[r²SCAN] clausthalite (PbSe): bulk modulus K = 52 GPa; vs measured: bulk modulus = 54.1 GPa